r2SCAN run on kyanite (Al2SiO5) finished: κ_L along a at 300 K (BTE, r2SCAN) = 24.40 W m⁻¹ K⁻¹, b-axis κ_l at T = 300 K obtained by solving the BTE with the r²SCAN functional = 21.96 W m⁻¹ K⁻¹, phonon thermal conductivity along the c axis at 300 K from r2SCAN Boltzmann transport calculations = 24.09 W m⁻¹ K⁻¹, phonon mean-free-path at a normalised accumulated thermal conductivity of 0.5 at 300 K (Peierls–Boltzmann equation, r²SCAN) = 85.5 nm, r2SCAN-BTE orientationally averaged lattice thermal conductivity at 300 K in the isotopically pure limit = 23.47 W m⁻¹ K⁻¹, proportion of heat-carrying phonon scattering due to four-phonon interactions in an r2SCAN BTE calculation at 300 K = 2.2 % [measured: thermal conductivity 14.16 W/(m K) (kyanite, 293 K), thermal conductivity 14.2 W/(m K) (kyanite, polycrystal, 298 K)]
r2SCAN run on GeMoO4 [R-3m] finished: magnetic moment per atom = 0.00 μB per atom
learned potential, on a structure that it relaxed and DFT didn't run on Mn2TaSi [Fm-3m], (110) surface, slab: large finished: machine-learning force field (MLFF) adsorption energy ΔE_ads of H at a geometry relaxed only with the MLFF = -0.86 eV
TM run on LaYO4 [P1], +4.5% biaxial strain in the (010) plane finished: calculated E_g = 2.23 eV
r2SCAN run on ScPt2 [C2/m] finished: V_zz at the Sc nucleus = 1.84 ×10²¹ V/m², η of the EFG at Sc = 0.42, abs(C_Q) for Sc = 9.80 MHz, frequency of the uppermost Sc NQR line = 2.06 MHz
CAM-B3LYP run on sodium trihydrogen selenite [P21/c], with r2SCAN cell and atomic positions finished: calculated smallest direct gap = 9.14 eV [measured: optical gap 4.95 eV (α, single crystal, 293 K, optical absorption edge)]
PBE run on Ni3TeO6 [R3] finished: calculated smallest direct gap = 0.49 eV [measured: optical gap 2.6 eV (roughly, the onset of strong interband transitions, at 4.2 and 300 K, from optical transmittance, on a single crystal)]
SG4 run on Hf2TiGe2 [P4/mbm], (101) surface, d_slab = 9.8 Å finished: work function φ = 3.74 eV
r²SCAN+rVV10 run on Cs2HgTe [Fm-3m] finished: electron effective mass m_n* (density of states) = 1.4 m_e, conduction band effective density of states N_c at 300 K = 4.1e+19 cm⁻³, energy offset of the second conduction band from the first = 0.92 eV, hole mass = 1.4 m_e, effective hole mass for density of states calculations = 5.2 m_e, valence band effective density of states N_v at 300 K = 3e+20 cm⁻³
r²SCAN+rVV10 run on Ca2La3Sb3 [P63/mcm] finished: mean atoms-in-molecules (AIM) charge on Ca = 1.30 e, mean atoms-in-molecules (AIM) charge on La = 1.15 e, mean atoms-in-molecules (AIM) charge on Sb = -1.92 e
r2SCAN run on RuBi4I2 [I4/m] finished: average electronic permittivity ε_el = 11.40, mean static relative permittivity ε_s = 19.2, average polar optical phonon (POP) energy = 13 meV, mean energy of the phonon modes ⟨E_ph⟩ = 11 meV
r²SCAN with HSE06 band edges run on alpha-BaZn2As2, Zn on the As site, multiplicity 4, Wyckoff letter c, fractional position 0.48, 0.25, 0.66 (remark: further charges may be stable) finished: acceptor ionization energy (-1/0) = 0.23 eV, (-1/0) CTL below the CBM = 0.55 eV
full matrix elements in PBEsol, on HSE06's bands run on NaTbSe2 [R-3m] finished: mobility of electrons from a full-matrix-element calculation = 42 cm² V⁻¹ s⁻¹
WC run on TiIn6 [Fm-3m], lattice parameters set to ZrIn6 values finished: average DOS within approximately ±0.2 eV of the Fermi level = 0.650 states/eV per atom
r2SCAN run on LiVTe2 [C2/m] finished: calculated fundamental gap including spin–orbit effects = 0.00 eV
HSE06 run on cubic indium oxide, complex formed by a Hf dopant on an In site and a Ti dopant on an In site finished: net spin magnetic moment m_s at defect charge +2 = 0 Bohr magnetons